Computed values

r2SCAN run on PdSb2 (space group Pa-3) (remark: metallic, and in good metals electrons carry most of the heat) finished: Wiedemann–Franz electronic thermal conductivity at room temperature = 21 W m⁻¹ K⁻¹, B/G ratio = 2.58, longitudinal sound velocity = 4.17 km s⁻¹, transverse sound velocity = 2.11 km s⁻¹, mean sound velocity vm = 2.36 km s⁻¹, Debye temperature = 247 K, minimum lattice contribution to the thermal conductivity = 0.57 W m⁻¹ K⁻¹
mBEEF run on Y2CoNi4Sn3 (space group P-4m2) (remark: doubtful: it includes the strain energy of another functional's geometry) finished: enthalpy of formation = -0.51 eV/atom
r2SCAN+rVV10 run on MgAl2O4 spinel (space group Fd-3m) finished: density ρ = 3.60 g/cm^3, energy relative to competing phases = -33 meV/atom, cohesion energy = 6.26 eV/atom [measured: density 3.6 g/cm³ (spinel, 298 K), cohesive energy 6.101 eV per atom]
r2SCAN+rVV10 run on TlInZrCl6 (space group P-31c) finished: magnitude of e²qQ/h at the Cl site = 10.2 MHz, highest pure quadrupole resonance frequency of chlorine = 5.71 MHz
HSE06 with spin–orbit coupling run on BaYF5 (space group C2/c), electrons finished: thermopower at room temperature for a doping level of 1e+18 cm⁻³ = -493 uV/K, thermopower at room temperature for a doping level of 1e+19 cm⁻³ = -303 uV/K, thermopower at room temperature for a doping level of 1e+20 cm⁻³ = -165 uV/K, thermopower at room temperature for a doping level of 1e+21 cm⁻³ = -98 uV/K
r2SCAN+rVV10 run on AmS2I2 (space group P-1) finished: Am 6d electron count per atom (filled states) = 2.1, Am 5f electron count per atom (filled states) = 6.4, normalized first moment of the occupied Am 5f projected density of states about the VBM = -0.94 eV, S 3p electron count per atom (filled states) = 4.1, normalized first moment of the occupied S 3p projected density of states about the VBM = -3.19 eV, I 5p electron count per atom (filled states) = 5.1
HSE06 run on NaSrGeNbO6 (space group F-43m) finished: average volume per atom = 11.4 Å3/atom
r2SCAN run on Y2Au (space group Pnma) finished: reflectance at 450 nm = 42 %, reflectance at 550 nm = 51 %, reflectance at 633 nm = 53 %, reflectance at 650 nm = 53 %
r2SCAN+rVV10 run on TmLuS2Br2 (space group Pmm2) finished: effective mass of electrons = 0.69 m₀
optB88-vdW run on hcp Ho (space group P63/mmc) finished: shear modulus of a randomly oriented polycrystal = 26.4 GPa, Young's modulus (isotropic average) = 66.0 GPa, isotropic Poisson's ratio = 0.251, elastic modulus C11 = 74.8 GPa, elastic modulus C12 = 22.5 GPa, elastic modulus C13 = 28.8 GPa [measured: shear modulus 26.3 GPa (CRC handbook value), Young's modulus 68.4 GPa (hcp), Poisson's ratio 0.231 (polycrystal, 295 K), C11 77.2 GPa (hcp, 300 K), C12 25.6 GPa (single crystal), C13 21 GPa (single crystal)]
HSE06 run on LuRuAsO (space group P4/nmm) finished: computed bandgap energy = 0.00 eV
r2SCAN run on FeRu3Ir4 (space group C2/m) finished: computed band gap with SOC = 0.00 eV
r2SCAN run on YInTeO6 (space group P-31c), at 600 K finished: phonon frequency below which 50% of the heat is carried for a grain size of 100 nm = 73 cm^-1, phonon frequency below which 90% of the heat is carried for a grain size of 100 nm = 204 cm^-1
r2SCAN run on Zn8S6TeSe (space group Pm) finished: density ρ = 4.564 g/cm^3, average distance from each atom to its closest neighbor = 2.360 Å, lattice parameter a = 6.390 Å, b = 7.788 Å, unit cell dimension c = 6.739 Å, conventional-cell β = 90.03 °
r2SCAN+U and HSE06 run on CaCoTeO5 (space group C2/c) finished: total (electronic + ionic) dielectric constant = 11.8
r2SCAN+U run on Cr2Ti7O17 (space group P-1) finished: effective mass of electrons = 2.20 m₀